Calculated properties

cubic GdPaIr<sub>4</sub> intermetallic in F-43m, No. 216 was studied in r2SCAN meta-GGA (remark: the magnetic order is undecided), where its maximum magnetic moment on an individual atom equals 7.09 Bohr magnetons, its saturation magnetic polarisation J<sub>s</sub> equals 0.80 T, its magnitude of the spin polarization at the Fermi level equals 9 % and its ferromagnetic stabilization energy relative to the lowest competing magnetic order equals 2 meV per magnetic atom.
Within HSE06@PBE, the (010) face of monoclinic CdHg<sub>2</sub>Zn<sub>2</sub>Te<sub>5</sub> (cadmium mercury zinc telluride) in Cm, No. 8 (4.4 Å film) is found to have a CBM depth below vacuum of 3.0 eV.
Li3CuB3O7 in P-1 was studied in r2SCAN meta-GGA, where its ρ equals 2.80 g/cm^3.
Mn3TeO6 in R-3 (-2% biaxial strain in the (0001) plane) was studied in DFT (PBE) (remark: not the ground state), where its largest local magnetic moment (spin contribution) equals 4.451 Bohr magnetons, its elastic strain energy equals 5.997 meV/atom and its direction-averaged in-plane stress σ<sub>ip</sub> (positive for tension) equals -3.639 GPa.
Within r2SCAN meta-GGA, monoclinic MnFe<sub>3</sub>SiN<sub>5</sub> in Cc, No. 9 is found to have a net spin moment of 0.0 Bohr magnetons per atom.
tetragonal SrLaCuO<sub>4</sub> (strontium lanthanum copper oxide) in I4mm, No. 107 was studied in SevenNet-l3i5 (machine-learned potential), where its formation energy from the elements equals -2.2 eV per atom.
Within r2SCAN meta-GGA, orthorhombic LiCeMn<sub>4</sub> intermetallic in F222, No. 22 is found to have a net spin moment of 0.0 Bohr magnetons per atom.
Within PET-OMat-S (machine-learned potential), ε-ZrH2 in I4/mmm is found to have a formation energy from the elements of -0.6 eV per atom. Experimentally, it has a formation enthalpy of -40.4 kcal/mol (single crystal, 298.15 K).
Within r²SCAN+rVV10, trigonal PtCu<sub>2</sub>Au<sub>7</sub>AlO<sub>2</sub> in P3m1, No. 156 is found to have a formation energy from the elements of -0.7 eV per atom.
Within DFT (PBEsol), B2 SbIn (remark: without LO-TO splitting) is found to have a highest optical phonon frequency at Γ of 86 cm-1. In the lab, SbIn (zinc blende, F-43m) shows a highest zone-centre phonon of 180 cm⁻¹ (Raman spectroscopy).
B1 rubidium fluoride (at 1 GPa) was studied in DFT (PBEsol), where its a-axis length equals 5.547 Å, its ρ equals 4.066 g/cm^3, its average distance from each atom to its closest neighbor equals 2.773 Å, its minimum first-shell coordination distance d<sub>min</sub> of F equals 2.773 Å, its d<sub>max</sub> from F to its first coordination shell equals 2.773 Å and its ΔV/V equals -3.321 %. In the lab, RbF (Fm-3m) at ambient pressure shows a = 5.64 Å (298 K). In the lab, RbF (rock salt, Fm-3m) at ambient pressure shows a density of 3.843 g/cm³ (polycrystal).
GaAs doped to 10^18.1 cm⁻³ with zinc, grown at 1000 °C in 10^−2 bar of hydrogen with the anion chemical potential a fraction 0 of the way from the anion-poor to the anion-rich limit, and subsequently annealed at 500 °C was studied in VASP (PBEsol with hybrid band edges), where its log10 of the hole concentration in cm⁻³ equals 18.05, its acceptor depth equals 0.0223 eV, its log10 of the compensating charge density in cm⁻³ equals 14.52 and its solute supersaturation Δμ equals -0.764 eV.
LaHfP2 in R-3m was studied in DFT (PBEsol), where its PBEsol orientation-averaged coefficient of linear thermal expansion α at 300 K in the full quasiharmonic approximation equals 8.2 ppm/°C and its fraction of the positive thermal expansion canceled by negative-Grüneisen modes at 300 K (PBEsol) equals 0.0 %.
Within DFT (PBEsol), rhombohedral cesium hexafluoroantimonate in R-3, No. 148 (on the lattice of CsBrF6) is found to have a computed energy band gap of 5.2 eV.
Within r²SCAN+U, monoclinic iron(II) titanate in C2, No. 5 is found to have a net spin moment of 0.0 Bohr magnetons per atom.
monoclinic ScGaAl<sub>2</sub>O<sub>6</sub> (scandium gallium aluminum oxide) in Cm, No. 8 was studied in DFT (PBEsol), where its a-axis length equals 12.36 Å, its b-axis length equals 3.060 Å, its unit-cell parameter c equals 5.785 Å, its ρ equals 4.121 g/cm^3, its average distance from each atom to its closest neighbor equals 1.819 Å and its mean Ga–neighbor distance (6 nearest neighbors) equals 2.024 Å.